Calculated properties

Au1 Br1 Cl1 [P2$_1$/m, #11] by vdW-DF3-opt2 -> formation energy -0.32 eV per atom
Mg1 Pt2 Zn2 Zr1 [P-3m1, #164] by r2SCAN -> formation energy -0.72 eV per atom
ordered CoS$_{0.25}$Se$_{0.75}$ [Pmn2$_1$, #31] by MS0 (remark: doubtful: it includes the strain energy of another functional's geometry) -> formation energy -0.25 eV per atom
SrHfTaVCo2RuSb4 [R3m] by PBEsol -> formation energy -0.53 eV per atom
Sc$_{0.233}$Hf$_{0.767}$Ru [Pm-3m, #221], random solid solution by r2SCAN -> formation energy -0.84 eV per atom
C1 S3 Y4 [R-3m, #166] by r2SCAN+rVV10 -> formation energy -1.94 eV per atom
Cu8 Ga3 Ti5 [Pm-3m, #221] by r2SCAN -> formation energy -0.20 eV per atom
Ta2Pt3 [I4/mmm] by HSE06 -> formation energy -0.73 eV per atom
PtCuAl [Imm2] by optB86b-vdW -> formation energy -0.60 eV per atom
Sn2IF3 [Cmcm] by r2SCAN -> formation energy -1.95 eV per atom
ScCo5 [F-43m] by r2SCAN -> formation energy -0.09 eV per atom
ordered Ti$_3$Cr$_3$Ge$_{1.5}$Si$_{0.5}$Sb [P31m, #157] by r2SCAN -> formation energy -0.41 eV per atom
orthorhombic Bi$_2$S$_3$ by PBE -> formation energy -0.35 eV per atom; vs observed: formation enthalpy = -143.1 kJ/mol (298 K, tabulated standard enthalpy of formation)
Nb2 P1 Se2 [P6$_3$/mmc, #194] by PBEsol -> formation energy -0.98 eV per atom
C2 Ta1 W2 [R-3m, #166] by LDA (remark: doubtful: it includes the strain energy of another functional's geometry) -> formation energy -0.30 eV per atom
Ag1 Au3 In2 Sn3 [P3m1, #156] by LDA (remark: doubtful: it includes the strain energy of another functional's geometry) -> formation energy -0.18 eV per atom
Au2 Ga1 Sr6 [Fmmm, #69] by r2SCAN+rVV10 -> formation energy -0.45 eV per atom
Mg1 O3 Zn2 [Cc, #9] by r2SCAN -> formation energy -2.04 eV per atom
K2HfBrI5 [I4mm] by rev-vdW-DF2 (remark: doubtful: it includes the strain energy of another functional's geometry) -> formation energy -1.54 eV per atom
Rb3Cr2SnBr9 [P-3m1] by r2SCAN+U+rVV10 -> formation energy -1.34 eV per atom
C14 HfFe2 [P63/mmc] by r2SCAN -> formation energy -0.24 eV per atom
Al1 Co1 Ti2 [F-43m, #216] by SevenNet-0 (machine-learned potential) -> formation energy -0.32 eV per atom
As4 Hf1 La3 [Cmmm, #65] by r2SCAN+rVV10 -> formation energy -1.61 eV per atom
BaSrPt2Sn4 [Amm2] by r2SCAN -> formation energy -0.79 eV per atom
Cl2 Cu3 F6 Ge1 [C2/m, #12] by r2SCAN+U -> formation energy -1.76 eV per atom
F2 I1 Na1 [P6$_3$/mmc, #194] by PBEsol -> formation energy -1.81 eV per atom
AgCd2GaSe2S2 [Pm] by r2SCAN+rVV10 -> formation energy -0.56 eV per atom
Hf1 Re1 Si1 [P-62m, #189] by r2SCAN -> formation energy -0.84 eV per atom
Cl6 Rb1 Te1 [R-3m, #166] by r2SCAN+rVV10 -> formation energy -1.11 eV per atom
CsErZnSe3 [Cmcm] by r2SCANh -> formation energy -1.71 eV per atom
Ir1 Zn3 Zr6 [P2$_1$/m, #11] by r2SCAN -> formation energy -0.33 eV per atom
Sn4BiAs2 [P1] by PET-OMat-S (machine-learned potential) -> formation energy 0.03 eV per atom